{"compound": "SrMgZn2In", "space_group": "Imm2, no. 44", "method": "r2SCAN", "volume [A^3/atom]": 23.7}
{"compound": "Ti3Au4Al2", "space_group": "P-3m1, no. 164", "method": "r2SCAN", "volume [A^3/atom]": 16.6}
{"compound": "Hf2ZrIrN", "space_group": "Cmcm", "method": "PBEsol", "volume [A^3/atom]": 16.1}
{"compound": "NaBeSb", "space_group": "P63/mmc, no. 194", "method": "PET-MAD-S 1.6 (machine-learned potential)", "volume [A^3/atom]": 23.1, "measured": "volume 23.10 Å³/atom (diffraction)"}
{"compound": "Ca2TaZrO6", "space_group": "R3, no. 146", "method": "OFR2", "volume [A^3/atom]": 12.7}
{"compound": "SrFe2IrO6(O2)", "space_group": "P-1, no. 2", "method": "r2SCAN+U", "volume [A^3/atom]": 12.3}
{"compound": "LaIrNi", "space_group": "P-6m2, no. 187", "method": "BLYP", "volume [A^3/atom]": 21.9}
{"compound": "Zr7Sn15TcSbO48", "space_group": "P1, no. 1", "method": "r2SCAN", "volume [A^3/atom]": 12.2}
{"compound": "ScHf2Zr2", "space_group": "C2/m, no. 12", "method": "TM", "volume [A^3/atom]": 22.6}
{"compound": "vulcanite CuTe", "space_group": "Pmmn", "method": "vdW-DF-cx", "volume [A^3/atom]": 21.9, "measured": "volume 21.37 Å³/atom (diffraction)"}
{"compound": "ScMn3B2", "space_group": "P6/mmm, no. 191", "method": "r2SCAN", "volume [A^3/atom]": 11.4}
{"compound": "YIr2In5", "space_group": "Immm, no. 71", "method": "r2SCAN", "volume [A^3/atom]": 21.7}